Calculated properties

- AsBaS4Tl (No. 11): r2SCAN+rVV10 V/N 27.5 Å3/atom
- Co4Ga11Mn9 (No. 8): DFT (r2SCAN) electronic density of states at the Fermi level N(EF) 0.49 per eV per atom
- CrNi6Sn (No. 123): DFT (r2SCAN) (remark: metallic, and in good metals electrons carry most of the heat) K/μ 2.20, longitudinal sound velocity vL 5.76 km/s, transverse sound velocity 3.06 km/s, mean sound velocity vm 3.42 km/s, θD 448 K, κph,min 1.3 W/m-K
- K4Pu3Se8Ti (No. 166): r2SCAN+rVV10 average QTAIM atomic volume of K 21.4 Å3, average QTAIM atomic volume of Pu 21.6 Å3, average QTAIM atomic volume of Ti 11.8 Å3, average QTAIM atomic volume of Se 36.9 Å3
- CoFe4V (No. 123): DFT (r2SCAN) real part of the dielectric function at 633 nm 3.1, imaginary part of the relative permittivity at 633 nm 23
- MnNbTe4 (No. 10): r2SCAN + SOC Nb orbital magnetic moment (spin quantization axis along b) -0.028 μB
- MgO6TaV2 (No. 1): r2SCAN+U shear elastic modulus 81.0 GPa, modulus of elasticity 211 GPa, Poisson's ratio 0.30, crystal density 6.21 g/cm^3, bulk modulus 177 GPa, elastic anisotropy index Aᵁ 0.03
- Ho2O7Ru2 pyrochlore: DFT (r2SCAN) (remark: 4f levels left out) distance to the convex hull 0.0 meV/atom, crystal density 8.28 g/cm^3, total magnetic moment without the 4f contribution 0.00 μB per formula unit
- AgCuGa2Se4 (No. 121): PET-OMAD-S (machine-learned potential) (remark: without LO-TO splitting) highest optical phonon frequency at Γ 250 cm⁻¹
- CuLu3O6 (No. 2), +1.5% uniaxial strain along [010]: PBEsol+DMFT largest long-lived d-shell local moment in the paramagnetic state 0.000 μB, max. d-shell μ_inst 0.812 μB
- LaPd2Zn (No. 166): DFT (r2SCAN) electric field gradient Vzz at La -9.72 ×10²¹ V/m², La quadrupolar asymmetry parameter ηQ 0.00, magnitude of e²qQ/h at the La site 48.4 MHz, highest nuclear quadrupole resonance frequency of lanthanum 10.4 MHz, electric field gradient Vzz at Pd 8.57 ×10²¹ V/m², Pd quadrupolar asymmetry parameter ηQ 0.00
- brownmillerite GaMnO5Sr2: r2SCAN+U shifted to the HSE06 gap refractive index in the long-wavelength limit 1.94, optical permittivity ε_opt 3.77, refractive index at 589 nm 2.00, birefringence Δn at long wavelengths 0.094, birefringence Δn at 589 nm 0.127, νd 21
- Cs3H5Ni (No. 127): DFT (r2SCAN) valence-band hole effective mass within the ab plane 15 m0, effective mass of holes in the c direction 8.6 m0
- Cs3Sr2PaS6 (C2/m): r2SCAN+rVV10 root mean square displacement (RMSD) of Cs along the crystallographic a axis at 298 K 0.152 angstrom, Cs rms displacement from equilibrium along b, ⟨u_b²⟩^(1/2), at 298 K 0.144 angstrom, rms displacement of Cs along c at 298 K 0.127 angstrom, root mean square displacement (RMSD) of Sr along the crystallographic a axis at 298 K 0.096 angstrom, Sr rms displacement from equilibrium along b, ⟨u_b²⟩^(1/2), at 298 K 0.096 angstrom, rms displacement of Sr along c at 298 K 0.112 angstrom
- CaGa2O4 (P21/c), neutral O vacancy, site 4e at 0.14 0.74 0.07, O-rich: DFT (r2SCAN) energy of formation 4.11 eV
- CoGaIr2 (No. 123): DFT (r2SCAN) NN Ir–Co separation 2.59 angstrom, NN Ir–Ga separation 2.59 angstrom
- BrCuErO6Te2 (No. 14): DFT (r2SCAN) (remark: 4f levels left out) distance to the convex hull 0.0 meV/atom, crystal density 5.97 g/cm^3, total magnetic moment without the 4f contribution 0.00 μB per formula unit
- Hf4Zr3In (Immm): DFT (r2SCAN) dNN(Hf–Hf) 3.14 angstrom, NN Hf–Zr separation 3.14 angstrom, NN Zr–In separation 3.14 angstrom
- CaO5Te2 (No. 14): DFT (r2SCAN) V/N 17.1 Å3/atom [observed: volume = 16.87 Å³/atom (293 K, diffraction)]
- As4Ba2Nb2Sr (No. 14): DFT (r2SCAN) crystal density 5.38 g/cm^3, crystal binding energy relative to isolated atoms 4.35 eV atom⁻¹, DOS at EF 0.506 per eV per atom
- Ag2HgS4Si (No. 121), Al at the Si position, in the growth that favours it most: r2SCAN with HSE06 band edges ΔEf(q = +2) with the Fermi energy at the VBM 1.39 eV, ΔEf(q = +1) with the Fermi energy at the VBM 1.06 eV, ΔEf(q = 0) with the Fermi energy at the VBM 1.09 eV, ΔEf(q = -1) with the Fermi energy at the VBM 1.18 eV
- As3Ga2K2 (No. 14), +2.25% uniaxial strain along [100]: DFT (PBEsol) theoretical smallest direct gap 1.058 eV
- Fe3NiSi (No. 160), double counting: fixed, bands: r2scan, kelvin: 600: r2SCAN+DMFT at 600 K with a fixed double counting magnetic-ion share of the DMFT DOS at the gap edge where that share is smaller (0 if gapless or if a wide band sets the gap) 0.00 %, average long-lived magnetic moment of the Fe atoms from DMFT 1.58 μB
- I4RbTl (No. 52), start: r²SCAN: derived from DFT (r2SCAN) r2SCAN mean-field band gap underlying one-shot GW 1.75 eV
- Bi2RhSr (No. 63): r2SCAN+rVV10 absorption cross section per particle volume (C_abs/V) for a small sphere immersed in water, 400 to 700 nm 21 μm²/μm³, absorption cross section per particle volume (C_abs/V) for a small sphere immersed in water, 700 to 1350 nm 7.5 μm²/μm³
- Au3ClCs6H2 (No. 12): r2SCAN+rVV10 number of electrons in occupied 5p states per Cs atom 6.0, DOS-weighted average of E − E_VBM over occupied Cs 5p states -8.12 eV, number of electrons in occupied 5d states per Au atom 10, DOS-weighted average of E − E_VBM over occupied Au 5d states -1.84 eV, number of electrons in occupied 1s states per H atom 1.6, DOS-weighted average of E − E_VBM over occupied H 1s states -0.24 eV
- AgNbO3 (No. 63), negative charge carriers (e⁻): HSE06 + SOC max. power factor/τ (T = 300 K) 22 ×10¹⁰ W/(m K² s), max. power factor/τ (T = 600 K) 60 ×10¹⁰ W/(m K² s), max. power factor/τ (T = 900 K) 98 ×10¹⁰ W/(m K² s)
- CrIrPd2 (No. 123): DFT (r2SCAN) theoretical band gap 0.00 eV
- Al2InNP2 (No. 119): DFT (r2SCAN) hole effective mass (harmonic mean over directions) 0.273 m0
- ordered Sn0.5Ge0.5Se0.25Te0.75 (No. 65): DFT (LDA) theoretical band gap 0.00 eV
- Ca3Ni2Si4 (C2/m): DFT (r2SCAN) 11 component of the elastic stiffness tensor in Voigt notation 111 GPa, 12 component of the elastic stiffness tensor in Voigt notation 47.3 GPa, 13 component of the elastic stiffness tensor in Voigt notation 45.8 GPa, 22 component of the elastic stiffness tensor in Voigt notation 146 GPa, 23 component of the elastic stiffness tensor in Voigt notation 70.9 GPa, 33 component of the elastic stiffness tensor in Voigt notation 99.4 GPa
- ordered Ge0.4375Si0.5625 (No. 1): r2SCAN + SOC SOC-induced split-off energy of the valence band 0.16 eV, spin-orbit-induced spin splitting in the valence band 0.00 meV, spin splitting of the conduction band 0.00 meV